Within r2SCAN meta-GGA, CeHoEr2N4 (space group P2/m) is found to have a distance to the convex hull of 26 meV per atom, a density of states at the Fermi level of 0.42 per eV per atom, a γ_bare of 7.92 mJ/(mol K²), a ρ of 9.88 g/cm3 and a total magnetisation with the Ho and Er 4f moments omitted of 0.57 μB per formula unit.
Within r2SCAN meta-GGA, Mg6Ag5Zn (space group P2/m) is found to have a distance to the convex hull of 9 meV per atom, a crystal binding energy relative to isolated atoms of 2.36 eV atom⁻¹, a density of states at the Fermi level of 0.26 per eV per atom, a γ_bare of 7.4 mJ/(mol K²) and a ρ of 5.80 g/cm3.
Within r2SCAN meta-GGA, Ba2IrCu (space group Amm2) is found to have a distance to the convex hull of 68 meV per atom, a crystal binding energy relative to isolated atoms of 3.90 eV atom⁻¹, a density of states at the Fermi level of 0.24 per eV per atom, a γ_bare of 2.28 mJ/(mol K²), a ρ of 7.42 g/cm3 and a formation energy E_f calculated with spin–orbit coupling (SOC) of -0.110 eV atom⁻¹.
Within r2SCAN meta-GGA, CrZrSe3 (space group R-3) is found to have a distance to the convex hull of 57 meV per atom, a crystal binding energy relative to isolated atoms of 4.53 eV atom⁻¹, a density of states at the Fermi level of 0.25 per eV per atom, a γ_bare of 3.00 mJ/(mol K²) and a ρ of 5.58 g/cm3.
Within r2SCAN meta-GGA, NH4AgCl3 (space group P-4m2) is found to have a distance to the convex hull of 0.0 meV per atom, a crystal binding energy relative to isolated atoms of 2.97 eV atom⁻¹, a density of states at the Fermi level of 0.13 per eV per atom, a γ_bare of 2.88 mJ/(mol K²) and a ρ of 2.96 g/cm3.
AuSc6Se5 (space group C2/m) was studied in r2SCAN meta-GGA, where its distance to the convex hull equals 11 meV per atom, its crystal binding energy relative to isolated atoms equals 5.01 eV atom⁻¹, its density of states at the Fermi level equals 0.33 per eV per atom, its γ_bare equals 9.4 mJ/(mol K²), its ρ equals 5.75 g/cm3 and its formation energy E_f calculated with spin–orbit coupling (SOC) equals -1.674 eV atom⁻¹.
Y3RuPt2In2Sn (space group Amm2) was studied in r2SCAN meta-GGA, where its distance to the convex hull equals 10 meV per atom, its crystal binding energy relative to isolated atoms equals 5.18 eV atom⁻¹, its density of states at the Fermi level equals 0.62 per eV per atom, its γ_bare equals 13.14 mJ/(mol K²), its ρ equals 9.53 g/cm3 and its formation energy E_f calculated with spin–orbit coupling (SOC) equals -0.941 eV atom⁻¹.
tetragonal tungsten bronze Ba3Nb5O15 was studied in r2SCAN meta-GGA, where its distance to the convex hull equals 1 meV per atom, its crystal binding energy relative to isolated atoms equals 6.64 eV atom⁻¹, its density of states at the Fermi level equals 0.11 per eV per atom, its γ_bare equals 6.0 mJ/(mol K²) and its ρ equals 5.82 g/cm3.
Within r2SCAN meta-GGA, ScIrCuSn (space group F-43m) is found to have a distance to the convex hull of 110 meV per atom, a crystal binding energy relative to isolated atoms of 5.11 eV atom⁻¹, a density of states at the Fermi level of 0.48 per eV per atom, a γ_bare of 4.48 mJ/(mol K²), a ρ of 10.54 g/cm3 and a formation energy E_f calculated with spin–orbit coupling (SOC) of -0.523 eV atom⁻¹.
Within r2SCAN meta-GGA, Y4AlSn3 (space group Pmm2) is found to have a distance to the convex hull of 44 meV per atom, a crystal binding energy relative to isolated atoms of 4.51 eV atom⁻¹, a density of states at the Fermi level of 0.57 per eV per atom, a γ_bare of 10.72 mJ/(mol K²), a ρ of 5.68 g/cm3 and a formation energy E_f calculated with spin–orbit coupling (SOC) of -0.781 eV atom⁻¹.
Within r2SCAN meta-GGA, Cu3Zn4 (space group P63/m) is found to have a distance to the convex hull of 27 meV per atom, a crystal binding energy relative to isolated atoms of 2.60 eV atom⁻¹, a density of states at the Fermi level of 0.26 per eV per atom, a γ_bare of 4.34 mJ/(mol K²) and a ρ of 8.47 g/cm3.
Within r2SCAN meta-GGA, Ni6Pt5Cu (space group Immm) is found to have a distance to the convex hull of 27 meV per atom, a crystal binding energy relative to isolated atoms of 5.12 eV atom⁻¹, a density of states at the Fermi level of 1.13 per eV per atom, a γ_bare of 32.0 mJ/(mol K²), a ρ of 15.04 g/cm3 and a formation energy E_f calculated with spin–orbit coupling (SOC) of -0.094 eV atom⁻¹.
BaRhAuP (space group P4/nmm) was studied in r2SCAN meta-GGA, where its distance to the convex hull equals 70 meV per atom, its crystal binding energy relative to isolated atoms equals 4.50 eV atom⁻¹, its density of states at the Fermi level equals 0.49 per eV per atom, its γ_bare equals 4.64 mJ/(mol K²), its ρ equals 8.60 g/cm3 and its formation energy E_f calculated with spin–orbit coupling (SOC) equals -0.921 eV atom⁻¹.
Within r2SCAN meta-GGA, Pd3GaAs (space group Pmc21) is found to have a distance to the convex hull of 92 meV per atom, a crystal binding energy relative to isolated atoms of 4.05 eV atom⁻¹, a density of states at the Fermi level of 0.37 per eV per atom, a γ_bare of 4.30 mJ/(mol K²) and a ρ of 8.96 g/cm3.
Within r²SCAN+rVV10, La4Rh2I (space group R-3m) is found to have a distance to the convex hull of 39 meV per atom, a crystal binding energy relative to isolated atoms of 5.17 eV atom⁻¹, a density of states at the Fermi level of 0.84 per eV per atom, a γ_bare of 13.86 mJ/(mol K²), a ρ of 6.54 g/cm3 and a formation energy E_f calculated with spin–orbit coupling (SOC) of -0.875 eV atom⁻¹.
Within r2SCAN meta-GGA, YHfN2 (space group R-3m) is found to have a distance to the convex hull of 0.0 meV per atom, a crystal binding energy relative to isolated atoms of 6.99 eV atom⁻¹, a density of states at the Fermi level of 0.21 per eV per atom, a γ_bare of 2.00 mJ/(mol K²), a ρ of 9.52 g/cm3 and a formation energy E_f calculated with spin–orbit coupling (SOC) of -1.976 eV atom⁻¹.
Within r²SCAN+rVV10, ZrTe2 (zirconium ditelluride) (space group R-3m) is found to have a distance to the convex hull of 15 meV per atom, a crystal binding energy relative to isolated atoms of 4.70 eV atom⁻¹, a density of states at the Fermi level of 0.19 per eV per atom, a γ_bare of 1.35 mJ/(mol K²), a ρ of 5.98 g/cm3 and a formation energy E_f calculated with spin–orbit coupling (SOC) of -1.037 eV atom⁻¹. Experiment gives ZrTe2 (P-3m1) a cohesive energy of 4.58 eV per atom (heats of formation), a density of 6.38 g/cm³ and a formation enthalpy of -294.1 kJ/mol (powder, 298.15 K, fluorine combustion calorimetry).
Tl2CaIrO6 (space group P21/c) was studied in r2SCAN meta-GGA, where its distance to the convex hull equals 32 meV per atom, its crystal binding energy relative to isolated atoms equals 4.37 eV atom⁻¹, its density of states at the Fermi level equals 0.20 per eV per atom, its γ_bare equals 4.6 mJ/(mol K²), its ρ equals 9.30 g/cm3 and its formation energy E_f calculated with spin–orbit coupling (SOC) equals -1.319 eV atom⁻¹.
Within r2SCAN meta-GGA, Sr3Pt2Cu4 (space group C2/m) is found to have a distance to the convex hull of 55 meV per atom, a crystal binding energy relative to isolated atoms of 3.99 eV atom⁻¹, a density of states at the Fermi level of 0.32 per eV per atom, a γ_bare of 6.75 mJ/(mol K²), a ρ of 7.55 g/cm3 and a formation energy E_f calculated with spin–orbit coupling (SOC) of -0.370 eV atom⁻¹.
Within r2SCAN meta-GGA, Ho3Ir3Ga8 (space group Immm) (remark: 4f levels left out) is found to have a distance to the convex hull of 60 meV per atom, a density of states at the Fermi level of 0.43 per eV per atom, a γ_bare of 14.1 mJ/(mol K²), a ρ of 10.91 g/cm3 and a formation energy E_f calculated with spin–orbit coupling (SOC) of -0.745 eV atom⁻¹.
Within r2SCAN meta-GGA, Mg5Ag4In4 (space group I4/m) is found to have a distance to the convex hull of 83 meV per atom, a crystal binding energy relative to isolated atoms of 2.36 eV atom⁻¹, a density of states at the Fermi level of 0.32 per eV per atom, a γ_bare of 9.9 mJ/(mol K²) and a ρ of 6.06 g/cm3.
Sc4CoZn (space group C2/c) was studied in r2SCAN meta-GGA, where its distance to the convex hull equals 59 meV per atom, its crystal binding energy relative to isolated atoms equals 3.91 eV atom⁻¹, its density of states at the Fermi level equals 0.72 per eV per atom, its γ_bare equals 10.14 mJ/(mol K²) and its ρ equals 4.15 g/cm3.
Within r2SCAN meta-GGA, BaMgPdZn (space group R3m) is found to have a distance to the convex hull of 25 meV per atom, a crystal binding energy relative to isolated atoms of 2.77 eV atom⁻¹, a density of states at the Fermi level of 0.61 per eV per atom, a γ_bare of 5.76 mJ/(mol K²) and a ρ of 5.22 g/cm3.
Within r2SCAN meta-GGA, FeSbTe (space group P2/m) is found to have a distance to the convex hull of 106 meV per atom, a crystal binding energy relative to isolated atoms of 3.14 eV atom⁻¹, a density of states at the Fermi level of 0.33 per eV per atom, a γ_bare of 2.37 mJ/(mol K²), a ρ of 7.65 g/cm3 and a formation energy E_f calculated with spin–orbit coupling (SOC) of 0.021 eV atom⁻¹. Measurements on FeSbTe (arsenopyrite type, P21/c) find a density of 7.97 g/cm³ (298 K, X-ray density).